## NiV3 (A15, Pm-3n, 8 atoms per cell)
Experimental results
volume of the unit cell: 104.5 Å³, or 13.06 Å³ per atom

## CaWO4 (scheelite, I41/a, Z = 4, 298 K, X-ray diffraction)
Experimental results
volume of the unit cell: 312.5 Å³, or 13.02 Å³ per atom

## Mg3Au (DO18, P63/mmc, 8 atoms per cell)
Experimental results
volume of the unit cell: 157.7 Å³, or 19.72 Å³ per atom

## BaTiSi3O9 (benitoite, P-6c2, 28 atoms per cell)
Experimental results
volume of the unit cell: 366.3 Å³, or 13.08 Å³ per atom

## Eu(FeSb3)4 (Im-3, 34 atoms per cell, polycrystal, powder X-ray diffraction)
Experimental results
volume of the unit cell: 771.1 Å³, or 22.68 Å³ per atom

## BaFe2P4O14 (P-1, Z = 1, 295 K, diffraction)
Experimental results
volume of the unit cell: 280.5 Å³, or 13.36 Å³ per atom

## Er2CdS4 (Fd-3m, Z = 8, experimental value from ICSD)
Experimental results
volume of the unit cell: 1368 Å³, or 24.42 Å³ per atom

## Hg3Te2Cl2 (I213, 28 atoms per cell)
Experimental results
volume of the unit cell: 811.1 Å³, or 28.97 Å³ per atom

## C4H2F2NO2 (C2/c, 88 atoms per cell, 299 K, diffraction)
Experimental results
volume of the unit cell: 963.7 Å³, or 10.95 Å³ per atom

## ZnSe (zincblende, F-43m, Z = 4, 298 K)
Experimental results
volume of the unit cell: 182.1 Å³, or 22.77 Å³ per atom

## YbSbAu (P63mc, 6 atoms per cell, diffraction)
Experimental results
volume of the unit cell: 143.9 Å³, or 23.99 Å³ per atom

## CaSO4 (γ (soluble anhydrite), P6222, Z = 3, neutron powder diffraction)
Experimental results
volume of the unit cell: 265.1 Å³, or 14.73 Å³ per atom

## LiCdPO4 (Pna21, Z = 4, diffraction)
Experimental results
volume of the unit cell: 323.2 Å³, or 11.54 Å³ per atom

## H4C2NO (Pbca, Z = 8, 113 K, diffraction)
Experimental results
volume of the unit cell: 541.6 Å³, or 8.46 Å³ per atom

## HoMn2Ge2 (I4/mmm, 10 atoms per cell, polycrystal, 300 K, powder X-ray diffraction)
Experimental results
volume of the unit cell: 171.5 Å³, or 17.15 Å³ per atom

## CsUO2(NO3)3 (R-3c, hexagonal axes, Z = 6, hexagonal cell)
Experimental results
volume of the unit cell: 1570 Å³, or 16.36 Å³ per atom

## TiMn2 (P63/mmc, Z = 4, diffraction)
Experimental results
volume of the unit cell: 159.2 Å³, or 13.27 Å³ per atom

## NpH2 (fluorite, Fm-3m, 12 atoms per cell)
Experimental results
volume of the unit cell: 152.5 Å³, or 12.71 Å³ per atom

## YbCd4B3O10 (Cm, Z = 2, 293 K, diffraction)
Experimental results
volume of the unit cell: 424.9 Å³, or 11.80 Å³ per atom

## C11H17NO3 (P1, 32 atoms per cell, 150 K, diffraction)
Experimental results
volume of the unit cell: 281.1 Å³, or 8.79 Å³ per atom

## Lu2Ru2O7 (pyrochlore, Fd-3m, 88 atoms per cell)
Experimental results
volume of the unit cell: 1031 Å³, or 11.72 Å³ per atom

## Eu4As2O (I4/mmm, Z = 2)
Experimental results
volume of the unit cell: 371.9 Å³, or 26.57 Å³ per atom

## Fe3P (tetragonal, I-4, Z = 8)
Experimental results
volume of the unit cell: 369.9 Å³, or 11.56 Å³ per atom

## HgTl2SnTe4 (tetragonal, I-42m, 16 atoms per cell)
Experimental results
volume of the unit cell: 504.6 Å³, or 31.54 Å³ per atom

## C6H6O5S (P21/c, 72 atoms per cell, 294 K, diffraction)
Experimental results
volume of the unit cell: 790.9 Å³, or 10.99 Å³ per atom

## TbSb (NaCl type, Fm-3m, 8 atoms per cell)
Experimental results
volume of the unit cell: 236 Å³, or 29.50 Å³ per atom

## Gd2Sn2O7 (pyrochlore, Fd-3m, 88 atoms per cell)
Experimental results
volume of the unit cell: 1144 Å³, or 13.01 Å³ per atom

## KMnH2C3S3N3O (Pbca, Z = 8, diffraction)
Experimental results
volume of the unit cell: 1926 Å³, or 17.20 Å³ per atom

## CsPbCl3 (Pm-3m, 5 atoms per cell, diffraction)
Experimental results
volume of the unit cell: 176.1 Å³, or 35.22 Å³ per atom

## YNiSb (F-43m, Z = 4, diffraction)
Experimental results
volume of the unit cell: 251.5 Å³, or 20.96 Å³ per atom

## MgTb (CsCl type, Pm-3m, Z = 1)
Experimental results
volume of the unit cell: 54.7 Å³, or 27.35 Å³ per atom

## BaAl2Si3N4O4 (Cmc21, 56 atoms per cell, 298 K, diffraction)
Experimental results
volume of the unit cell: 735.7 Å³, or 13.14 Å³ per atom